DFT results

Compound & Space group & Case & Theory & Remark & Result & measured \\
\hline
Ir5Co & Amm2 & spins 90° spiral & PBEsol & - & net magnetization 0.0 μ_B/atom & - \\
ZrTe2Br2 & C2/m, no. 12 & - & r2SCAN+rVV10 & - & formation energy relative to the convex hull 30 meV per atom; cohesive energy per atom 3.89 eV atom⁻¹; crystal density 5.45 g cm⁻³; formation energy with SOC -1.094 eV atom⁻¹ & - \\
AuCa3O & Pm-3m, no. 221 & - & r2SCAN & - & bare plasma frequency ω_pl 3.80 eV; rms band velocity at the Fermi level 5.73 ×10⁵ m/s; interconnect figure of merit ρλ 21.3 ×10⁻¹⁶ Ω m² & - \\
Mo4V2Nb5 & C2/m, no. 12 & - & r2SCAN & - & atomic volume 16 Å³ per atom & - \\
AlIn2Au4Ca & R-3m, no. 166 & - & r2SCAN & - & unscreened intraband plasma energy 6.13 eV; minimum unscreened ħω_p over polarizations 4.52 eV; lowest plasmon energy 10.91 eV; Q_LSP (−ε′/ε″) at 633 nm 0.53; solar absorptivity of the opaque material 26 %; visible light transmission (VLT) through a 10 nm film 18 % & - \\
PtPd2Co & P4mm, no. 99 & (001) face, terminated by Pd over Pt & r2SCAN & - & electron work function 5.1 eV & - \\
ZrMgN2 & R-3m, no. 166 & +2% biaxial strain in the (0001) plane & r2SCAN & - & atomic volume 12 Å³ per atom & - \\
LuLiK2Sb2 & Ibam, no. 72 & - & r2SCAN+rVV10 & - & magnitude of the Li quadrupole coupling constant 0.055 MHz; highest pure quadrupole resonance frequency of lithium 0.030 MHz; EFG V_zz (Lu) 9.49 ×10²¹ V/m²; asymmetry parameter of the electric field gradient at Lu 0.92; magnitude of the Lu quadrupole coupling constant 801 MHz; highest pure quadrupole resonance frequency of lutetium 156 MHz & - \\
Nb2Rb3AsSe11 & Cc, no. 9 & - & HSEsol & - & calculated E_g 1.9 eV & - \\
LaOS & Cmce, no. 64 & neutral La vacancy (V_La), La-rich & r2SCAN & - & unrelaxed E_form 11.34 eV & - \\
ZnNdSbO & P4/nmm, no. 129 & - & r2SCAN & - & 11 component of the elastic stiffness tensor in Voigt notation 160 GPa; 12 component of the elastic stiffness tensor in Voigt notation 32.1 GPa; 13 component of the elastic stiffness tensor in Voigt notation 41.0 GPa; 33 component of the elastic stiffness tensor in Voigt notation 94.1 GPa; 44 component of the elastic stiffness tensor in Voigt notation 16.1 GPa; 66 component of the elastic stiffness tensor in Voigt notation 32.6 GPa & - \\
HgSH & P2_1/c, no. 14 & - & r2SCAN+D4 & - & lattice energy (E_latt) 138.0 kJ/mol & - \\
InMgY & P6_3/mmc, no. 194 & - & r2SCAN & - & partial DOS of Y 4d states at E_F per eV and Y atom 0.35; partial DOS of In 5s states at E_F per eV and In atom 0.003; partial DOS of In 5p states at E_F per eV and In atom 0.13 & - \\
InGa3Te4 & P63mc & - & r2SCAN+rVV10 & - & per-atom electron population of the occupied In(5s) states 1.1; mean energy of the filled indium 5s states measured from the valence band edge -6.13 eV; per-atom electron population of the occupied In(5p) states 1.8; per-atom electron population of the occupied Ga(4s) states 1.2; mean energy of the filled gallium 4s states measured from the valence band edge -7.02 eV; per-atom electron population of the occupied Ga(4p) states 1.9 & - \\
Pb2Sn3Si & P3m1, no. 156 & on the lattice of Sn3Ge2Si & MS-PBEl & - & calculated E_g 0.0 eV & - \\
PbCoMg & P4/nmm, no. 129 & - & HSE06 & - & atomic volume 19 Å³ per atom & - \\
Sr6Mn2RuO12 & C2/m & - & r2SCAN+U & - & net magnetization 0.2 μ_B/atom & - \\
R-3m Ti5Al2C3(0001) on P63/mmc Ti2AlN(0001), fit 2 & - & - & r2SCAN+rVV10 & - & work of separation per unit area 4.60 J m-2; shortest interatomic distance across the interface 2.69 Å; contact potential difference Φ(film) − Φ(substrate) -0.0106 eV & - \\
VIrO5 & Pnma, no. 62 & double counting: following, bands: r2scan, kelvin: 600, wavelength: 633 & r2SCAN+DMFT at 600 K with no U on the anions & - & energy gap of the paramagnetic state in the DFT+DMFT calculation of optical properties 0.0 eV; DMFT-calculated reflectivity R at λ = 633 nm 17 %; DMFT absorption coefficient at 633 nm 14.8 per μm; ratio of DMFT to DFT optical spectral weight up to 0.5 eV 97 %; solar absorptivity of the planar metal surface from dynamical mean-field theory 70 %; DMFT luminous transmittance of a 10 nm thick metallic film 64 % & - \\
SrCuAs & P63/mmc & interstitial H, in the growth that favours it most & r2SCAN with HSE06 band edges & - & formation energy for E_F in the middle of the band gap 0.55 eV & - \\
Pt2Ni5 & P4/mmm, no. 123 & double counting: fixed, bands: r2scan, kelvin: 600 & r2SCAN+DMFT at 600 K with a fixed double counting & - & percentage of magnetic-ion-derived states at the poorer edge of the DMFT gap E_g, reported as 0 if E_g is zero or set by a wide band 0.00 % & - \\
Ca2Sr3Ba3Na2B6N12 & P-1, no. 2 & - & PBEsol ΔSCF, scaled to measurement & - & estimated energy of the first Ce³⁺ 4f–5d absorption band 2.63 eV & - \\
wolframite-type magnesium tungsten oxide & P2/c, no. 13 & - & HSE06+D3 & of the electrons alone, at long wavelengths & RI 1.98; double refraction 0.182 & refractive index 2.0478 (at 633 nm, middle principal value, prism coupler) \\
AuPd4Cr & C2/m, no. 12 & - & r2SCAN & - & EFG V_zz (Cr) 1.46 ×10²¹ V/m²; magnitude of the Cr quadrupole coupling constant 5.30 MHz; highest pure quadrupole resonance frequency of chromium 2.76 MHz & - \\
PdPt3Si2 & Pmc21 & - & r2SCAN & - & avg. Im ε_inter for λ from 800 to 2500 nm 27 & - \\
Pd4BBi & C2/c & - & r2SCAN & - & EFG V_zz (B) 0.27 ×10²¹ V/m²; asymmetry parameter of the electric field gradient at B 0.72; magnitude of the B quadrupole coupling constant 0.268 MHz; highest pure quadrupole resonance frequency of boron 0.145 MHz; EFG V_zz (Bi) -19.7 ×10²¹ V/m²; asymmetry parameter of the electric field gradient at Bi 0.42 & - \\
Sn2Zn2Ba3 & C2/m, no. 12 & substitutional Y on the Ba site (Y_Ba) (8-fold site), 1 in 12 & r2SCAN & - & lattice parameter a 12.49 Å; b 5.008 Å; unit cell dimension c 8.283 Å; mean dopant-site bond length (CN = 8) 3.296 Å; volumetric strain based on volume per atom -2.784 % & - \\
Rh2Si in contact with beryllium telluride (001) & - & - & r2SCAN & - & areal energy density of the interface 1.35 J m-2 & - \\
AlScSr2O5 & Ima2, no. 46 & conduction electrons & r2SCAN + spin-orbit coupling & - & 300 K Seebeck coefficient when doped to 1e+18 carriers per cubic centimeter -417 uV/K; 300 K Seebeck coefficient when doped to 1e+19 carriers per cubic centimeter -225 uV/K; 300 K Seebeck coefficient when doped to 1e+20 carriers per cubic centimeter -76 uV/K & - \\
PuLuO4 & P4/mmm, no. 123 & - & r2SCAN & - & crystal density 11 g cm⁻³ & - \\
InSm3S6 & Pnnm, no. 58 & (010) face, terminated by Sm over S and S & r2SCAN & - & specific surface energy 0.9 J m-2 & - \\
Rb3UNp2S6 & C2/m & 237Np Mössbauer spectrum & r2SCAN+rVV10 & - & isomer shift (IS) at the Np site relative to NpAl2 23 mm/s & - \\